Simulation summary

DFT (r2SCAN) gives K2LiGdH6 (Fm-3m) a net spin moment of 0.00 μ_B/atom.
r2SCAN+rVV10 gives C28H20Fe2N4O20Sr (No. 2) a rate of change of the band gap with pressure of -20.9 meV/GPa, a computed change in band gap per unit volumetric strain of 0.47 eV, a computed dE_g^dir/d ln V of 0.51 eV, a logarithmic volume derivative of the magnetic moment of 0.02 and a modulus of hydrostatic compression of 22.4 GPa.
r2SCAN+SOC predicts that LaCuMgSe3 (P21/m) has a spin-orbit-induced spin splitting in the valence band of 0.00 meV, a valence-band spin-splitting coefficient α of 0.00 eV Å, a conduction-band spin splitting Δc of 0.00 meV and a linear spin-splitting coefficient of the conduction band of 0.00 eV Å.
r2SCAN's bands fitted to HSE06's (with spin-orbit coupling) gives MgHgTe2 (R3m) a bandgap of the input band structure (HSE06 with SOC) of 0.74 eV.
hybrid DFT (HSE06) gives interstitial N in amorphous Ga2O3 (mean over sites) (remark: this method failed its lab check; a learned potential made the glass; often metastable) a (-/2-) CTL above the VBM of 3.18 eV and a (-/2-) CTL below the CBM of 0.57 eV.
DFT (r2SCAN) gives CsCuMgF6 (Imma) a Vzz(Cs) of -0.30 ×10²¹ V/m², an EFG asymmetry (Cs) of 0.92, a magnitude of CQ(Cs) of 0.025 MHz, a max. NQR freq. (Cs) of 0.005 MHz, a Vzz(Cu) of 4.69 ×10²¹ V/m² and an EFG asymmetry (Cu) of 0.14.
HSE06+SOC gives the In0.1875Ga0.8125As0.625Sb0.375/InxAl1−xAs (x = 0.0625) heterojunction on InP(001) a conduction band offset of In0.0625Al0.9375As with respect to In0.1875Ga0.8125As0.625Sb0.375 of 0.361 eV, a valence band offset of In0.1875Ga0.8125As0.625Sb0.375 with respect to In0.0625Al0.9375As of 0.747 eV, a computed energy gap of In0.1875Ga0.8125As0.625Sb0.375 of 0.552 eV and a computed energy gap of In0.0625Al0.9375As of 1.66 eV.
DFT (r2SCAN) predicts that KRbGeI4 (Cmcm) has a CBM effective mass of 0.15 m₀.
hybrid DFT (HSE06) gives MgBe5S2Te4 (No. 156) (+3% uniaxial strain along [0001]) a computed lowest direct band-gap energy E_dir of 1.553 eV, a strain energy Es of 7.651 meV per atom and a uniaxial stress (tension positive) of 3.835 GPa.
DFT (r2SCAN) gives SrMg3Ga2 (C2/m) a formation energy from the elements of -0.31 eV/atom.
r2SCAN with HSE06's shift gives amorphous silicon aluminum oxynitride (Al/(Si+Al) = 0.41, N/(N+O) = 0.54) (remark: a learned potential made the glass) a computed Tauc gap of 5.032 eV and a n(633 nm) of 1.851.
MACE-MPA-0+D3(BJ) (machine-learned potential) predicts that R-Nb2O5 (+2% uniaxial strain along [010]) has an average volume per atom of 14.6 Å³/atom. As measured, unstrained Nb2O5 (C2/m) has a volume of 14.64 Å³/atom (diffraction).